Calculated properties

CaCAs2 (R-3m) | SevenNet-l3i5 (machine-learned potential) (remark: doubtful: it relaxed to a cell whose proportions differ from the given one's by over 8%; without LO-TO splitting) | highest zone-center phonon: 924 cm-1
fluorite-type F2Sr, +2% equibiaxial strain in (110) | PET-OMat-S (machine-learned potential) (remark: without LO-TO splitting) | highest zone-center phonon: 268 cm-1 [experimental value: unstrained F2Sr (fluorite, Fm-3m): highest zone-centre phonon 383 cm⁻¹ (300 K)]
c-Si, at 6 gigapascals | DFT-PBEsol (remark: without LO-TO splitting) | highest zone-center phonon: 539 cm-1 [experimental value: Si (Fd-3m) at ambient pressure: highest zone-centre phonon 520 cm⁻¹ (Raman scattering)]
NaScTe2 (R-3m) | r2SCAN+rVV10 (remark: without LO-TO splitting) | highest zone-center phonon: 250 cm-1
ordered K0.5Na0.5NbO3 (#160) | DFT-r2SCAN (remark: without LO-TO splitting) | highest zone-center phonon: 924 cm-1
AgBiPbSe3 (#156) | r2SCAN+rVV10 (remark: without LO-TO splitting) | highest zone-center phonon: 168 cm-1
ordered Nb0.5Ta0.5 (#221) | PET-OMat-S (machine-learned potential) (remark: without LO-TO splitting) | highest zone-center phonon: 191 cm-1
B2NP (#156) | GFN1-xTB (tight binding) (remark: without LO-TO splitting) | highest zone-center phonon: 938 cm-1
Al3PSb2 (#119) | DFT-PBEsol (remark: without LO-TO splitting) | highest zone-center phonon: 380 cm-1
tetragonal O3PbTi (#99), -2.4% equibiaxial strain in (001) | DFT-PBEsol (remark: without LO-TO splitting) | highest zone-center phonon: 739 cm-1 [experimental value: unstrained O3PbTi (tetragonal, P4mm): highest zone-centre phonon 794 cm⁻¹ (single crystal, A1(LO3) mode, Raman)]
HfPb2S4 (#64) | r2SCAN+rVV10 (remark: without LO-TO splitting) | highest zone-center phonon: 431 cm-1
wurtzite GaN (P63mc), at 4 GPa | DFT-PBEsol (remark: without LO-TO splitting) | highest zone-center phonon: 695 cm-1 [experimental value: GaN (P63mc) at ambient pressure: highest zone-centre phonon 692 cm⁻¹ (300 K, inelastic x-ray scattering)]
O7PVZr (#198) | DFT-r2SCAN (remark: without LO-TO splitting) | highest zone-center phonon: 1193 cm-1
nickeline (NiAs) (P63/mmc) | DFT-PBEsol (remark: without LO-TO splitting) | highest zone-center phonon: 298 cm-1
ZrWTi2Ge4 (I-4m2) | DFT-PBEsol (remark: without LO-TO splitting) | highest zone-center phonon: 309 cm-1
IO4Y (#13) | DFT-HSE06 (remark: without LO-TO splitting) | highest zone-center phonon: 728 cm-1
purple plague (Al2Au) (#225), +1.6% equibiaxial strain in (110) | EAM (force field) (remark: without LO-TO splitting) | highest zone-center phonon: 232 cm-1
SnTiY (#129) | DFT-r2SCAN (remark: without LO-TO splitting) | highest zone-center phonon: 227 cm-1
GaLi (#227), -2% equibiaxial strain in (001) | DFT-PBEsol (remark: without LO-TO splitting) | highest zone-center phonon: 378 cm-1
alpha-cristobalite GeO2 (P41212) | PET-OMAD-S (machine-learned potential) (remark: without LO-TO splitting) | highest zone-center phonon: 903 cm-1 [experimental value: GeO2 (rutile-type, P42/mnm): highest zone-centre phonon 873 cm⁻¹ (300 K, micro-Raman spectroscopy)]
InN2Y (#166) | DFT-PBEsol (remark: without LO-TO splitting) | highest zone-center phonon: 569 cm-1
Ca2CdPd2 (#71) | PET-OMAD-S (machine-learned potential) (remark: without LO-TO splitting) | highest zone-center phonon: 207 cm-1
AlKPo2 (#140) | r2SCAN+rVV10 (remark: without LO-TO splitting) | highest zone-center phonon: 310 cm-1
fluorite CdF2 (#225), +0.8% equibiaxial strain in (001) | DFT-PBEsol (remark: without LO-TO splitting) | highest zone-center phonon: 309 cm-1 [experimental value: unstrained CdF2 (Fm-3m): highest zone-centre phonon 315 cm⁻¹ (300 K, Raman scattering)]
rock-salt CTi (#225) | DFT-PBEsol (remark: without LO-TO splitting) | highest zone-center phonon: 539 cm-1
zinc-blende CSi, at 4 gigapascals | DFT-PBEsol (remark: without LO-TO splitting) | highest zone-center phonon: 805 cm-1 [experimental value: CSi (3C (zinc blende), F-43m) at ambient pressure: highest zone-centre phonon 797.5 cm⁻¹ (292 K, FTIR reflectance)]
HgPZn (#216) | PET-MAD-S 1.6 (machine-learned potential) (remark: without LO-TO splitting) | highest zone-center phonon: 96 cm-1
rock-salt CsF (#225) | PET-OMAD-S (machine-learned potential) (remark: without LO-TO splitting) | highest zone-center phonon: 112 cm-1 [experimental value: CsF (Fm-3m): highest zone-centre phonon 127 cm⁻¹ (film, far-infrared transmission)]
hcp Hf (#194) | DFT-PBEsol (remark: without LO-TO splitting) | highest zone-center phonon: 106 cm-1
NbRh (#123) | PET-OMAD-S (machine-learned potential) (remark: without LO-TO splitting) | highest zone-center phonon: 211 cm-1
O6PdRa2Zr (#225) | DFT-r2SCAN (remark: without LO-TO splitting) | highest zone-center phonon: 700 cm-1
ordered Cd0.5Zn0.5Se (#156) | PET-OMAD-S (machine-learned potential) (remark: without LO-TO splitting) | highest zone-center phonon: 208 cm-1